- AlBNP (space group P3m1): WC (remark: doubtful: it includes the strain energy of another functional's geometry) enthalpy of formation -0.8 eV atom⁻¹
- ilmenite-type LiNbO3 (space group R-3): GGA-PBEsol cell volume per atom 11 Å³/atom; vs expt.: volume 11.26 Å³/atom (diffraction)
- rock-salt ScS (space group Fm-3m), at 5 GPa: GGA-PBE cell volume per atom 17 Å³/atom; vs expt.: ScS (Fm-3m) at ambient pressure: volume 17.23 Å³/atom (diffraction)
- MoVC₂ (space group P-3m1, No. 164): PET-OMAD-S (machine-learned potential) elastic stiffness constant C44 233.8 GPa, Poisson's ratio νH in the Hill approximation 0.223, longitudinal wave velocity of the polycrystalline aggregate 9.069 km s⁻¹, vt (polycrystal) 5.418 km s⁻¹, ΘD (elastic) 839.8 K
- POBr3 (space group Pnma): r2SCAN+D4 enthalpy of formation -0.9 eV atom⁻¹; vs expt.: formation enthalpy -109.6 kcal/mol, or -0.9505 eV/atom (298 K)
- BiSb₃Te₆ (space group Cm, No. 8), nanosheet, 1 monolayer: LDA cleavage energy Ecl 0.5 J/m^2
- Li2Ca2MgTl5 (space group P4/mbm): r²SCAN magnetic moment 0.0 μ_B/atom
- Fe₄Co₂NiIr (space group P4/mmm, No. 123): r²SCAN density ρ 10.19 g/cm³, cohesive energy per atom 5.12 eV atom⁻¹, electronic density of states at the Fermi level N(EF) 0.948 per eV per atom
- CuCrO2 (space group P63/mmc): HSE calculated band gap 3.4 eV; vs expt.: CuCrO2 (R-3m): band gap 3.2 eV
- ZnO (space group F-43m, No. 216), ε_biax = +2.4% in the (001) plane: PET-OMat-S+D3(BJ) (machine-learned potential) (remark: without LO-TO splitting) maximum zone-center phonon frequency (no LO-TO splitting) 378 cm^-1; vs expt.: unstrained ZnO (P63mc): highest zone-centre phonon 551.7 cm⁻¹ (single crystal, 10 K, inelastic neutron scattering)
- RbTaF6 (space group R-3): DD-r2SCANH with spin-orbit coupling calculated band gap 12.2 eV
- HfGeSi2O8 (space group Imm2), 1 + 1 superlattice: GGA-PBEsol average electron effective mass 0.38 m0
- TiMo (space group P2₁/m, No. 11): PET-OMAD-S (machine-learned potential) enthalpy of formation -0.1 eV atom⁻¹
- alpha-GeTe (space group R3m, No. 160), ε_biax = -0.8% in the (0001) plane: HSE06@PBE calculated band gap 0.7 eV; vs expt.: unstrained GeTe (R3m): optical gap 0.8 eV (crystalline, approximate absorption edge, probably Burstein-shifted above the true gap)
- Sr2Sn (space group P-62m): GGA-PBE cell volume per atom 39 Å³/atom; vs expt.: Sr2Sn (Pnma): volume 37.95 Å³/atom (diffraction)
- cubic K2SnBr6 (space group Fm-3m): vdW-DF-cx density ρ 3.82 g/cm³, formation energy ΔEcp relative to the most competing phases 12 meV per atom; vs expt.: K2SnBr6 (phase not stated): density 3.783 g/cm³
- Te₂MoO₉ (space group P-3m1, No. 164): MACE-MPA-0 (machine-learned potential) lowest ω_opt(Γ) (< 0 if imaginary) -139.8 cm^-1
- HfTiN (space group Cmmm, No. 65): r²SCAN magnetic moment 0.0 μ_B/atom
- LaTaN2F2 (space group Cmc21): SevenNet-l3i5 (machine-learned potential) lowest ω_opt(Γ) (< 0 if imaginary) 49.24 cm^-1
- Mo₂ReAlB₂ (space group I-4m2, No. 119): r²SCAN cell volume per atom 12 Å³/atom
- CsYZnTe₃ (space group Cmcm, No. 63): HSE cell volume per atom 37 Å³/atom; vs expt.: volume 35.46 Å³/atom (153 K, diffraction)
- RbCdZrF₇ (space group P2₁/m, No. 11): r²SCAN density ρ 4.82 g/cm³, formation energy ΔEcp relative to the most competing phases 45 meV per atom, cohesive energy per atom 4.76 eV atom⁻¹
- YAuSn (space group R3m, No. 160): r2SCAN+rVV10 cell volume per atom 24 Å³/atom; vs expt.: YAuSn (P63mc): volume 22.87 Å³/atom (diffraction)
- CdSnF₆ (space group R-3, No. 148): r²SCAN density ρ 4.78 g/cm³, formation energy ΔEcp relative to the most competing phases -72 meV per atom, cohesive energy per atom 3.85 eV atom⁻¹